Q: What does r²SCAN give for PaMnH6 (R-3m)?
A: The elastic constant C11 is 294 GPa, the elastic constant C12 is 77.8 GPa, the elastic constant C13 is 63.9 GPa, the elastic constant C33 is 180 GPa, the elastic constant C44 is 49.4 GPa and the elastic constant C14 is 25.5 GPa.

Task: estimate the r2SCAN, with independent particles result for cubic Co21B6Sb2 (#225).
Answer: k (film, λ = 193 nm) 1.97 and real part of the film's complex refractive index at 193 nm 1.84

Q: What does r²SCAN give for orthorhombic Sc5Mg2Co2 (#64)?
A: The mean atoms-in-molecules (AIM) basin volume for Sc is 15.0 Å3, the mean atoms-in-molecules (AIM) basin volume for Mg is 31.2 Å3 and the mean atoms-in-molecules (AIM) basin volume for Co is 25.5 Å3.

Task: estimate the r²SCAN result for the (110) surface of chalcopyrite CuGaS2 (I-42d).
Answer: VBM depth below vacuum 5.49 eV

Q: What does GGA-PBEsol give for a lithium atom occupying a silver lattice site in chalcopyrite AgAlSe2 (1 of 8 replaced)?
A: The ΔE_sub is -1.97 eV.

Q: What does r²SCAN give for Ca2Ag3Al5 (Ibam)?
A: The interband ε2 at 3 eV is 13 and the interband ε2 at 5 eV is 4.1.

Task: estimate the r2SCAN+rVV10 with HSE06 band edges result for Co(0001) on a HfGeO4(001) substrate.
Answer: n-type Schottky barrier 2.33 eV

Q: What does r²SCAN give for rhombohedral AgCd2Ga (#160)?
A: The frequency of the lowest Γ-point optical mode (negative values denote imaginary frequencies) is 45.99 cm⁻¹.

Task: estimate the r2SCAN with HSE06 band edges result for a carbon atom occupying an oxygen lattice site in monoclinic Cs2I4O11 (#14) (at (0.06, 0.75, 0.72) on a 4e lattice site).
Answer: zero-phonon transition energy for electron capture by the q = +1 defect 2.43 eV, reorganization energy for electron capture by the q = +1 defect 1.24 eV, mean energy of the phonons coupled to electron capture by a center of charge +1 46 meV, classical electron capture barrier for charge state +1 0.29 eV, PL peak position for radiative electron capture by the +1 charge state 1.20 eV and full width at half maximum of the emission band at 300 K for electron capture at charge +1 0.67 eV

Q: What does r²SCAN give for hexagonal Ba3RuN3 (#176)?
A: The mean atoms-in-molecules (AIM) basin volume for Ba is 28.8 Å3, the mean atoms-in-molecules (AIM) basin volume for Ru is 20.5 Å3 and the mean atoms-in-molecules (AIM) basin volume for N is 17.2 Å3.

Task: estimate the r²SCAN result for monoclinic Ca2ZnAsN (#11).
Answer: average on-site force constant of Ca 94 N/m, average on-site force constant of Zn 153 N/m, average on-site force constant of As 113 N/m and average on-site force constant of N 155 N/m

Q: What does r2SCAN+rVV10 give for C5H10ClN3 (P21/c)?
A: The volume per atom is 9.2 Å³/atom.
As measured, C5H10ClN3 (P21/c) has a volume of 9.56 Å³/atom (150 K, diffraction).

Q: What does GGA-PBEsol give for tetragonal MnInAl (#131) (remark: not the ground state)?
A: The E_f is 0.03 eV/atom.

Task: estimate the r²SCAN result for monoclinic Li4BiCuO6 (#5).
Answer: mean net atomic charge of Li from Bader analysis 0.90 e, mean net atomic charge of Bi from Bader analysis 2.55 e, mean net atomic charge of Cu from Bader analysis 1.40 e and mean net atomic charge of O from Bader analysis -1.26 e

Task: estimate the r2SCAN+U result for the neutral manganese vacancy in tetragonal BaYMn2O5 (#129) (2c site (0.25, 0.25, 0.26), under Mn-rich conditions).
Answer: formation energy before geometry optimization 4.72 eV and net moment change 5.7 Bohr magnetons

Q: What does r2SCAN+U shifted to the HSE06 gap give for orthorhombic SrCa3Mn3TiO12 (#38)?
A: The computed onset–gap separation (E_onset − E_gap) is 0.58 eV, the photon energy hν at the 10 per micron onset of direct absorption is 2.89 eV, the 589 nm absorption coefficient due to k-conserving transitions is 0.0056 per μm and the ideal solar cell efficiency η (thickness L = 0.5 μm, direct absorption) is 9.5 %.

Q: What does AM05 give for Hf2CSb (P63/mmc)?
A: The electronic DOS in a window of about ±0.2 eV centered on the Fermi energy is 0.433 states/eV per atom.

Q: What does r²SCAN give for orthorhombic Ti5Ni6Zn (#71)?
A: The minimum Ti–Ni interatomic distance is 2.47 Å and the minimum Ni–Zn interatomic distance is 2.69 Å.

Task: estimate the optB88-vdW result for WZrS2Se2 (P3m1).
Answer: computed band gap 0.00 eV

Task: estimate the GGA-PBEsol result for a thin film exposing the (11-20) face of LaYCu2Si2 (with a thickness of about 8 Å, orientation given in the ordered crystal's own axes).
Answer: electronic DOS in a window of about ±0.2 eV centered on the Fermi energy 0.428 states/eV per atom

Q: What does r2SCAN+rVV10 give for cubic In27P26N (#216)?
A: The incompressibility is 72 GPa.

Task: estimate the r²SCAN result for tetragonal NiPdZn2 (#123).
Answer: interband ε2 at 0.5 eV 15, interband ε2 at 0.75 eV 14, interband ε2 at 1 eV 18, interband ε2 at 1.25 eV 20, interband ε2 at 1.5 eV 19 and interband ε2 at 2 eV 14

Q: What does r²SCAN give for Rb2U3O8(TeO3)2 (P-1)?
A: The electron occupation of the 5s subshell per tellurium atom is 1.3, the occupied Te 5s band centre relative to the VBM is -8.13 eV, the electron occupation of the 5p subshell per tellurium atom is 1.9, the occupied Te 5p band centre relative to the VBM is -4.16 eV, the electron occupation of the 2p subshell per oxygen atom is 4.6 and the occupied O 2p band centre relative to the VBM is -2.38 eV.

Task: estimate the MACE-MPA-0 (machine-learned potential) result for cubic Sr2RuAlO6 (#225) (+1% (001) biaxial strain) (remark: not the ground state).
Answer: frequency of the lowest Γ-point optical mode (negative values denote imaginary frequencies) -46.82 cm⁻¹